Simulation summary

We ran r²SCAN on Ga3Al13 [Amm2] and found that its energy above hull is 40 meV/atom, its cohesive energy is 3.41 eV/atom, its states at Fermi level is 0.38 per eV per atom, its unenhanced Sommerfeld coefficient is 14.4 mJ/(mol K²) and its density is 3.61 g/cm³.
We ran r²SCAN on Ba2RuNbO6 [Fm-3m, cubic] and found that its energy above hull is 11 meV/atom, its cohesive energy is 6.08 eV/atom, its states at Fermi level is 0.35 per eV per atom, its unenhanced Sommerfeld coefficient is 8.3 mJ/(mol K²) and its density is 7.05 g/cm³.
When Sr3RhRu2O9 [P-3m1, trigonal] is calculated with r²SCAN, the energy above hull is 36 meV/atom, the cohesive energy is 5.23 eV/atom, the states at Fermi level is 0.20 per eV per atom, the unenhanced Sommerfeld coefficient is 6.9 mJ/(mol K²) and the density is 6.41 g/cm³.
In the lab, Ga (Cmce) shows a cohesive energy of 277 kJ/mol (heat of sublimation) and a density of 5.9 g/cm³ (298 K, rounded value). In the lab, Ga (phase not stated) shows a Sommerfeld coefficient of 0.6 mJ/(mol K²) (normal state, superconductivity quenched by magnetic field below Tc, low-temperature calorimetry). When Ga [Cmcm] is calculated with r²SCAN, the energy above hull is 81 meV/atom, the cohesive energy is 2.76 eV/atom, the states at Fermi level is 0.31 per eV per atom, the unenhanced Sommerfeld coefficient is 0.73 mJ/(mol K²) and the density is 6.38 g/cm³.
When TaNb3Cr8 [P3m1] is calculated with r²SCAN, the energy above hull is 145 meV/atom, the cohesive energy is 4.45 eV/atom, the states at Fermi level is 0.86 per eV per atom, the unenhanced Sommerfeld coefficient is 24.5 mJ/(mol K²), the density is 8.80 g/cm³ and the formation energy with spin-orbit coupling is 0.141 eV/atom.
We ran r²SCAN on SrRhCuSb2 [P4/nmm, tetragonal] and found that its energy above hull is 106 meV/atom, its cohesive energy is 3.85 eV/atom, its states at Fermi level is 0.55 per eV per atom, its unenhanced Sommerfeld coefficient is 6.50 mJ/(mol K²), its density is 7.40 g/cm³ and its formation energy with spin-orbit coupling is -0.601 eV/atom.
When Mg3Cu8Sn [R3m, rhombohedral] is calculated with r²SCAN, the energy above hull is 10 meV/atom, the cohesive energy is 3.41 eV/atom, the states at Fermi level is 0.38 per eV per atom, the unenhanced Sommerfeld coefficient is 10.7 mJ/(mol K²), the density is 6.85 g/cm³ and the formation energy with spin-orbit coupling is -0.111 eV/atom.
When Mg4RhGe [C2/c, monoclinic] is calculated with r²SCAN, the energy above hull is 134 meV/atom, the cohesive energy is 2.95 eV/atom, the states at Fermi level is 0.41 per eV per atom, the unenhanced Sommerfeld coefficient is 5.76 mJ/(mol K²) and the density is 3.67 g/cm³.
When Np2Rh3Ir3 [Pmmm] is calculated with r²SCAN, the energy above hull is 10 meV/atom, the cohesive energy is 6.35 eV/atom, the states at Fermi level is 0.92 per eV per atom, the unenhanced Sommerfeld coefficient is 17.36 mJ/(mol K²), the density is 17.23 g/cm³ and the formation energy with spin-orbit coupling is -0.562 eV/atom.
We ran r2SCAN+rVV10 on Sr2Cu [C2/m] and found that its energy above hull is 11 meV/atom, its cohesive energy is 2.70 eV/atom, its states at Fermi level is 0.64 per eV per atom, its unenhanced Sommerfeld coefficient is 4.53 mJ/(mol K²) and its density is 3.49 g/cm³.
We ran r²SCAN on Ti2Pd3Au4 [C2/m, monoclinic] and found that its energy above hull is 3 meV/atom, its cohesive energy is 4.40 eV/atom, its states at Fermi level is 0.40 per eV per atom, its unenhanced Sommerfeld coefficient is 8.37 mJ/(mol K²), its density is 13.91 g/cm³ and its formation energy with spin-orbit coupling is -0.496 eV/atom.
When LaZrSe3 [Cmcm, orthorhombic] is calculated with r2SCAN+rVV10, the energy above hull is 48 meV/atom, the cohesive energy is 5.62 eV/atom, the states at Fermi level is 0.34 per eV per atom, the unenhanced Sommerfeld coefficient is 4.00 mJ/(mol K²) and the density is 6.22 g/cm³.
When MgFeGe [P4/nmm, tetragonal] is calculated with r²SCAN, the energy above hull is 43 meV/atom, the cohesive energy is 3.58 eV/atom, the states at Fermi level is 0.41 per eV per atom, the unenhanced Sommerfeld coefficient is 2.91 mJ/(mol K²) and the density is 5.28 g/cm³.
When PaPoO [P4/nmm, tetragonal] is calculated with r2SCAN+rVV10, the energy above hull is 0.0 meV/atom, the cohesive energy is 6.40 eV/atom, the states at Fermi level is 0.54 per eV per atom, the unenhanced Sommerfeld coefficient is 3.81 mJ/(mol K²), the density is 10.79 g/cm³ and the formation energy with spin-orbit coupling is -2.314 eV/atom.
When La2MgNi4Si3 [P-4m2] is calculated with r²SCAN, the energy above hull is 29 meV/atom, the cohesive energy is 4.86 eV/atom, the states at Fermi level is 0.54 per eV per atom, the unenhanced Sommerfeld coefficient is 12.8 mJ/(mol K²) and the density is 6.18 g/cm³.
We ran r²SCAN on Ti5Si2As2 [Cmce] and found that its energy above hull is 0.0 meV/atom, its cohesive energy is 5.25 eV/atom, its states at Fermi level is 0.34 per eV per atom, its unenhanced Sommerfeld coefficient is 7.11 mJ/(mol K²) and its density is 5.23 g/cm³.
When Co2AgSn4 [R-3m] is calculated with r²SCAN, the energy above hull is 87 meV/atom, the cohesive energy is 3.54 eV/atom, the states at Fermi level is 0.50 per eV per atom, the unenhanced Sommerfeld coefficient is 8.19 mJ/(mol K²), the density is 8.50 g/cm³ and the formation energy with spin-orbit coupling is 0.089 eV/atom.
Measurements on Ti2GeC (H-phase, hexagonal, P63/mmc) find a density of 5.64 g/cm³ (X-ray). Measurements on Ti2GeC (P63/mmc) find a Sommerfeld coefficient of 4.8 mJ/(mol K²) (at low temperatures, from the heat capacity). We ran r²SCAN on Ti2GeC [R-3m, rhombohedral] and found that its energy above hull is 74 meV/atom, its cohesive energy is 6.03 eV/atom, its states at Fermi level is 0.54 per eV per atom, its unenhanced Sommerfeld coefficient is 5.12 mJ/(mol K²) and its density is 5.58 g/cm³.
We ran r²SCAN on La2MnIr3 [R-3m, rhombohedral] and found that its energy above hull is 0.0 meV/atom, its cohesive energy is 6.12 eV/atom, its states at Fermi level is 0.63 per eV per atom, its unenhanced Sommerfeld coefficient is 8.94 mJ/(mol K²), its density is 13.17 g/cm³ and its formation energy with spin-orbit coupling is -0.699 eV/atom.
In experiments on Tl2Se (phase not stated), the cohesive energy is 2.37 eV per atom (heats of formation) and the density is 9.05 g/cm³ (298 K). In experiments on Tl2Se (tetragonal, P4/n), the formation enthalpy is -93.3 kJ/mol (298 K). When Tl2Se [P-3m1] is calculated with r2SCAN+rVV10, the energy above hull is 15 meV/atom, the cohesive energy is 2.88 eV/atom, the states at Fermi level is 0.03 per eV per atom, the unenhanced Sommerfeld coefficient is 0.24 mJ/(mol K²), the density is 8.57 g/cm³ and the formation energy with spin-orbit coupling is -0.348 eV/atom.
When Sr2IrPtN [P4/mmm, tetragonal] is calculated with r²SCAN, the energy above hull is 69 meV/atom, the cohesive energy is 4.96 eV/atom, the states at Fermi level is 0.19 per eV per atom, the unenhanced Sommerfeld coefficient is 2.25 mJ/(mol K²), the density is 8.89 g/cm³ and the formation energy with spin-orbit coupling is -0.680 eV/atom.
When Sc6CuIn2 [P-62m, hexagonal] is calculated with r²SCAN, the energy above hull is 20 meV/atom, the cohesive energy is 4.02 eV/atom, the states at Fermi level is 0.59 per eV per atom, the unenhanced Sommerfeld coefficient is 12.60 mJ/(mol K²) and the density is 4.62 g/cm³.
We ran r²SCAN on Ca3LaPt8 [P3m1, trigonal] and found that its energy above hull is 66 meV/atom, its cohesive energy is 5.64 eV/atom, its states at Fermi level is 0.57 per eV per atom, its unenhanced Sommerfeld coefficient is 16.0 mJ/(mol K²), its density is 13.16 g/cm³ and its formation energy with spin-orbit coupling is -0.976 eV/atom.
When Hf3FeB7 [Cmcm] is calculated with r²SCAN, the energy above hull is 83 meV/atom, the cohesive energy is 6.94 eV/atom, the states at Fermi level is 0.27 per eV per atom, the unenhanced Sommerfeld coefficient is 7.0 mJ/(mol K²), the density is 10.43 g/cm³ and the formation energy with spin-orbit coupling is -0.840 eV/atom.
When MgIr3 [Cmmm, orthorhombic] is calculated with r²SCAN, the energy above hull is 64 meV/atom, the cohesive energy is 5.99 eV/atom, the states at Fermi level is 0.76 per eV per atom, the unenhanced Sommerfeld coefficient is 7.12 mJ/(mol K²), the density is 17.31 g/cm³ and the formation energy with spin-orbit coupling is -0.219 eV/atom.
When Cu6GaSi [P-6m2, hexagonal] is calculated with r²SCAN, the energy above hull is 18 meV/atom, the cohesive energy is 3.94 eV/atom, the states at Fermi level is 0.30 per eV per atom, the unenhanced Sommerfeld coefficient is 5.68 mJ/(mol K²) and the density is 8.37 g/cm³.
We ran r²SCAN on CuSb2S4 [Fd-3m, cubic] and found that its energy above hull is 78 meV/atom, its cohesive energy is 3.20 eV/atom, its states at Fermi level is 0.31 per eV per atom, its unenhanced Sommerfeld coefficient is 5.11 mJ/(mol K²), its density is 4.64 g/cm³ and its formation energy with spin-orbit coupling is -0.220 eV/atom.
As measured, SrAl (phase not stated) has a density of 2.782 g/cm³ (X-ray density). When SrAl [Pmmn, orthorhombic] is calculated with r²SCAN, the energy above hull is 15 meV/atom, the cohesive energy is 2.94 eV/atom, the states at Fermi level is 0.42 per eV per atom, the unenhanced Sommerfeld coefficient is 2.00 mJ/(mol K²) and the density is 3.14 g/cm³.
When Y3Co2Ge4 [C2/m, monoclinic] is calculated with r²SCAN, the energy above hull is 19 meV/atom, the cohesive energy is 4.87 eV/atom, the states at Fermi level is 0.46 per eV per atom, the unenhanced Sommerfeld coefficient is 9.81 mJ/(mol K²) and the density is 6.62 g/cm³.
When La5Ru2Ir [I4/mcm] is calculated with r²SCAN, the energy above hull is 67 meV/atom, the cohesive energy is 5.30 eV/atom, the states at Fermi level is 0.83 per eV per atom, the unenhanced Sommerfeld coefficient is 15.76 mJ/(mol K²), the density is 8.70 g/cm³ and the formation energy with spin-orbit coupling is -0.371 eV/atom.
We ran r2SCAN+rVV10 on Ba2GaSbN [P21/m, monoclinic] and found that its energy above hull is 127 meV/atom, its cohesive energy is 3.92 eV/atom, its states at Fermi level is 0.39 per eV per atom, its unenhanced Sommerfeld coefficient is 4.55 mJ/(mol K²), its density is 5.60 g/cm³ and its formation energy with spin-orbit coupling is -0.902 eV/atom.
We ran r²SCAN on LaYAg4 [Cmmm, orthorhombic] and found that its energy above hull is 52 meV/atom, its cohesive energy is 3.51 eV/atom, its states at Fermi level is 0.44 per eV per atom, its unenhanced Sommerfeld coefficient is 6.24 mJ/(mol K²) and its density is 8.02 g/cm³.